crystal; space group; case; functional; remark; result; measured
strontium metaniobate(010) surface; #60; -; DFT (r2SCAN); -; surface energy 0.83 J/m^2; -
NiVP; #189; -; DFT (r2SCAN); -; "average V Bader charge 1.18 e; average Ni Bader charge -0.11 e; average P Bader charge -1.07 e"; -
Ca3Bi2; P-3m1; at 300 K; r2SCAN+rVV10; -; "percentage ratio of third-order to harmonic forces under classical thermal sampling 20; percentage contribution of four-phonon processes to the scattering of heat-carrying phonons 12; tunnelling contribution as a percentage of thermal conductivity 6"; -
rutile ruthenia; -; -; hybrid DFT (HSE06); -; atomic volume 10.4 Å³ per atom; volume 10.46 Å³/atom (diffraction)
VSbO5; #15; -; hybrid DFT (HSE06); -; "calculated E_g^dir 3.49 eV; calculated SOC-corrected band gap 3.49 eV; calculated SOC-corrected minimum direct gap 3.49 eV"; -
V4GeC2As; P-6m2; -; DFT (r2SCAN); -; "Im ε_inter at ħω = 0.5 eV 50; Im ε_inter at ħω = 0.75 eV 45; Im ε_inter at ħω = 1 eV 46; Im ε_inter at ħω = 1.25 eV 39; Im ε_inter at ħω = 1.5 eV 31; Im ε_inter at ħω = 2 eV 16"; -
HfSi5N8; #82; under biaxial strain of +1% in the (001) plane; hybrid DFT (HSE06); -; out-of-plane strain normal to (001) -1.352 %; -
GdMn2Si2; I4/mmm; -; PBEsol+DMFT; -; "largest long-lived d-shell local moment in the paramagnetic state 1.834 μB; maximum equal-time d-shell moment 2.552 μB"; -
amorphous Si0.64B0.18C0.05H0.13 (ρ = 2.414 g/cm³); -; -; r2SCAN+rVV10; a learned potential made the glass; "minimum thermal conductivity κ_min at 300 K from the Cahill model 1.3 W/m·K; high-temperature k_min from the Cahill model 1.6 W/m·K; longitudinal sound speed c_L 8.14 km s⁻¹; transverse sound velocity 4.51 km s⁻¹"; -
Al4Co3; #166; -; DFT (r2SCAN); -; "R(450 nm) 46 %; R(550 nm) 49 %; R(633 nm) 45 %; R(650 nm) 45 %"; -
AcBrCl2; Pm; -; r2SCAN+rVV10; -; atomic volume 30.0 Å³ per atom; -
Co5Pt2PdNi2; P4/mmm; -; MS-B86bl; doubtful: it includes the strain energy of another functional's geometry; E_form -0.04 eV atom⁻¹; -